{"compound": "orthorhombic potassium nickel phosphide (K₂NiP₂)", "space_group": "Cmcm", "method": "r2SCAN", "theoretical energy band gap [eV]": 0.72}
{"compound": "delta-GeS₂", "method": "HSE06", "theoretical energy band gap [eV]": 3.36, "experiment": "GeS2 (phase not stated): band gap 3.4 eV"}
{"compound": "tetragonal rubidium copper sulfide (RbCuS)", "space_group": "I4/mmm", "method": "HSE06", "theoretical energy band gap [eV]": 2.63}
{"compound": "hexagonal KCdCO₃F", "space_group": "P6̄c2", "method": "HSE06", "theoretical energy band gap [eV]": 4.94, "experiment": "KCdCO3F (P-6m2): optical gap 5.11 eV (powder, diffuse reflectance)"}
{"compound": "orthorhombic barium lead telluride (Ba₂PbTe₃)", "space_group": "Immm", "method": "HSE06", "theoretical energy band gap [eV]": 2.21}
{"compound": "orthorhombic intermetallic Y₃Co₄", "space_group": "Immm", "method": "r2SCAN", "theoretical energy band gap [eV]": 0.00}
{"compound": "orthorhombic hafnium oxide (HfO₂)", "space_group": "Pbca", "method": "HSE06", "theoretical energy band gap [eV]": 5.97, "experiment": "HfO2 (amorphous): band gap 5.7 eV (electron energy loss spectroscopy)"}
{"compound": "2H delafossite AlCuO₂", "system": "+2.4% axial strain in the [112̄0] direction", "method": "HSE06", "theoretical energy band gap [eV]": 3.46}
{"compound": "tetragonal ordered SrSe₀.₇₅Te₀.₂₅", "space_group": "I4/mmm", "system": "cell parameters taken from Ba₄Se₃Te", "method": "HSE06", "theoretical energy band gap [eV]": 3.00}
{"compound": "monoclinic sodium copper manganese selenide (NaCuMnSe₂)", "space_group": "Cm", "system": "under biaxial strain of +1.6% in the (001) plane", "method": "r2SCAN", "theoretical energy band gap [eV]": 1.12}
{"compound": "cubic intermetallic TiIr₂Ga", "space_group": "Fm3̄m", "method": "HSE06", "theoretical energy band gap [eV]": 0.00}
{"compound": "monoclinic strontium gallium arsenide (Sr₃Ga₂As₄)", "space_group": "C2/m", "system": "+1% axial strain in the [010] direction", "method": "PBEsol", "theoretical energy band gap [eV]": 0.00}
{"compound": "Pd4Mg3Al", "space_group": "P4/mmm", "system": "P4/mmm order with 33% unlike pairs", "method": "HSE12s", "theoretical energy band gap [eV]": 0.00}
{"compound": "monoclinic Be₇Zn₇AgTlS₁₆", "space_group": "Cm", "method": "r²SCANh", "theoretical energy band gap [eV]": 1.61}
{"compound": "cubic Al₄N₃P", "space_group": "P4̄3m", "method": "r²SCANh", "remark": "doubtful", "theoretical energy band gap [eV]": 0.71}
{"compound": "orthorhombic intermetallic NbRu₇", "space_group": "Fmm2", "method": "HSE06", "theoretical energy band gap [eV]": 0.00}
{"compound": "rhombohedral TaLi₆Te₄I₃", "space_group": "R3", "method": "HSE06", "theoretical energy band gap [eV]": 2.70}
{"compound": "hexagonal La2O2S", "space_group": "P-3m1", "system": "-2% uniaxial strain along [1-100]", "method": "MS2", "theoretical energy band gap [eV]": 3.22}
{"compound": "orthorhombic zirconium niobium carbide (ZrNb₂C₃)", "space_group": "Immm", "system": "(010) surface, film thickness 4.5 Å", "method": "HSE06", "theoretical energy band gap [eV]": 0.00}
{"compound": "trigonal potassium sodium plutonium oxide (K₃NaPu₂O₉)", "space_group": "P3̄m1", "method": "HSE06", "theoretical energy band gap [eV]": 2.84}
{"compound": "SiH8", "space_group": "I-4m2", "system": "at 2 GPa", "method": "HSE06+D3", "theoretical energy band gap [eV]": 8.09}
{"compound": "Sn7C", "space_group": "Pm", "method": "r2SCAN", "theoretical energy band gap [eV]": 0.00}
{"compound": "orthorhombic Ba₄La₄Cu₄O₁₈B₃", "space_group": "Pmm2", "method": "r2SCAN", "theoretical energy band gap [eV]": 0.00}
{"compound": "orthorhombic sodium copper phosphide (Na₂CuP)", "space_group": "Cmcm", "method": "DD-r²SCANH with spin-orbit coupling", "theoretical energy band gap [eV]": 1.38}
{"compound": "monoclinic Zn₂MoO₇Se", "space_group": "P2₁", "method": "HSEsol", "theoretical energy band gap [eV]": 5.37}
{"compound": "tetragonal ZnNa₂GeSe₄", "space_group": "I4̄", "method": "r²SCAN+rVV10", "theoretical energy band gap [eV]": 2.15}
{"compound": "triclinic C₆H₁₀Cl₄N₄Pt", "space_group": "P1̄", "method": "r²SCAN+rVV10", "theoretical energy band gap [eV]": 2.56}
{"compound": "orthorhombic Li₂AsHS₄", "space_group": "Pmn2₁", "method": "HSE06", "theoretical energy band gap [eV]": 2.82}
{"compound": "orthorhombic magnesium chromium oxide (MgCr₂O₅)", "space_group": "Cmcm", "method": "TM", "theoretical energy band gap [eV]": 0.00}
{"compound": "monoclinic Y₂O₃", "space_group": "C2/m", "method": "HSE06", "theoretical energy band gap [eV]": 5.61, "experiment": "Y2O3 (Ia-3): band gap 5.6 eV (approximate)"}
{"compound": "orthorhombic GeSe", "system": "under biaxial strain of -1.5% in the (001) plane", "method": "HSE06", "theoretical energy band gap [eV]": 1.33, "experiment": "unstrained GeSe (Pnma): band gap 1.08 eV (indirect)"}
{"compound": "trigonal magnesium yttrium copper phosphide (MgYCuP₂)", "space_group": "P3m1", "method": "HSEsol", "theoretical energy band gap [eV]": 0.72}